Calculated properties

monoclinic C6H8N4O4 (space group Cc) by r2SCAN+rVV10 → effective electron mass at 2° to the c direction 4.2 m_0, effective mass of electrons at an angle of 2° to the normal of the (100) plane 16 m_0
cubic SnHfF6 (space group Fm-3m) by r2SCAN meta-GGA → fluorine 2p occupation number per atom 5.6, centre of gravity of the occupied F 2p states with respect to the top of the valence band -3.90 eV
LaPt3Ga4 (space group P4/mmm) by r2SCAN meta-GGA → atomic volume 19 Å³/atom
orthorhombic CaGe (space group Cmcm), +3% biaxial strain in (001), no Poisson relaxation by r2SCAN meta-GGA → lowest zone-centre optic mode frequency (negative when imaginary) 76.91 cm⁻¹
tetragonal ZrHfCN (space group P4mm) by DFT (PBEsol) → N(E) within ~0.2 eV of EF 0.207 states/eV per atom
hexagonal Ir3LaB2 (space group P6/mmm) by PBEsol + SOC → highest phonon energy ħω_max 86 meV
monoclinic Bi2PtSr2 (space group C2/m) by r2SCAN+rVV10 → heat of formation -0.9 eV per atom
trigonal Al4Ca3Si6 (space group P-3m1) by r2SCAN meta-GGA → CIELAB lightness L* 72, redness (a*) 1, b* -5, C* 5
cubic BAs (space group F-43m) by LAK → bulk modulus 136 GPa [lab value: bulk modulus 148 GPa (zinc blende)]
triclinic Sr2P4O12·6H2O (space group P-1), (100) surface, terminated by OH2 (out of PO3H2), with Sr, O, 2 O, PO2 (out of PO3H2) and H beneath by r2SCAN meta-GGA → displacement of surface oxygen atoms away from the middle of the slab -0.42 Å
orthorhombic RhZnTlF6 (space group Imma) by r2SCAN meta-GGA → hull distance 6 meV per atom, atomization energy per atom 3.71 eV per atom, mass density 5.80 g/cc, ΔHf (incl. SOC) -2.102 eV per atom
tetragonal Ti2N2S (space group I4/mmm), using the Hf2N2S cell parameters by DFT (PBEsol) → lowest zone-centre optic mode frequency (negative when imaginary) -168.6 cm⁻¹
Au (111)/Sr-terminated SrZrO3 (010) by r2SCAN+rVV10 → film–substrate separation 2.70 Å
Sr2Ag3Au (space group Cm) by r2SCAN meta-GGA → mean atoms-in-molecules (AIM) charge on Sr 1.39 e, mean atoms-in-molecules (AIM) charge on Ag -0.58 e, mean atoms-in-molecules (AIM) charge on Au -1.02 e
Na3Tl3CaBr8 (space group R-3m) by r2SCAN+rVV10 → Vzz(Na) 0.113 ×10²¹ V/m², ηQ(Na) 0.18, abs(CQ) for Na 0.283 MHz, highest pure quadrupole resonance frequency of sodium 0.142 MHz, Vzz(Tl) -6.41 ×10²¹ V/m², ηQ(Tl) 0.15
tetragonal CaBaSi (space group P4/nmm), p-type carriers by r2SCAN + SOC (remark: The undoped crystal's own electrons and holes change the coefficient by 10 μV/K or more up to 10¹⁸ per cm³ at 300 K, up to 10²⁰ at 600 K and up to 10²⁰ at 900 K, and the second set's often at heavier doping and lower temperature too. Those values, of which some even have their sign reversed, hang on the gap, and on giving electrons and holes the same relaxation time. r2SCAN usually makes a gap too narrow. HSE06 gives these bands a gap of 0.44 eV) → max. power factor/τ (T = 300 K) 8.6 ×10¹⁰ W/(m K² s), max. power factor/τ (T = 600 K) 25 ×10¹⁰ W/(m K² s), max. power factor/τ (T = 900 K) 44 ×10¹⁰ W/(m K² s)
AuPa(PO4)2 (space group C2/m) by r2SCAN meta-GGA → Vzz(Pa) 25.0 ×10²¹ V/m², ηQ(Pa) 0.35, Vzz(P) -3.50 ×10²¹ V/m², ηQ(P) 0.36
Pd5B (space group P21/c) by r2SCAN meta-GGA → second-order elastic constant C11 238 GPa, second-order elastic constant C12 148 GPa, second-order elastic constant C13 142 GPa, second-order elastic constant C22 223 GPa, second-order elastic constant C23 144 GPa, second-order elastic constant C33 229 GPa
orthorhombic Zn2AgMg (space group Pmmn) by r2SCAN meta-GGA → atomic volume 16 Å³/atom
hexagonal MgBa3O4 (space group P63/mmc) by AM05 → atomic volume 18 Å³/atom
F-43m CdTe (110) with a Fm-3m SrO (100) overlayer by r2SCAN+rVV10 with HSE06 band edges → VBO (SrO − CdTe) -1.08 eV, CBO (SrO − CdTe) 2.40 eV
tetragonal LiAsN2 (space group I-42d) by revTPSS → atomic volume 11 Å³/atom
hexagonal Ti4AlN2S (space group P-6m2) by r2SCAN meta-GGA → mean atoms-in-molecules (AIM) charge on Al -0.84 e, mean atoms-in-molecules (AIM) charge on Ti 1.50 e, mean atoms-in-molecules (AIM) charge on N -1.91 e, mean atoms-in-molecules (AIM) charge on S -1.34 e
trigonal MoNb2ZrN4 (space group P3m1), neutral nitrogen interstitial, 32 atoms/cell by DFT (PBEsol) → N(E) within ~0.4 eV of EF 0.327 states/eV per atom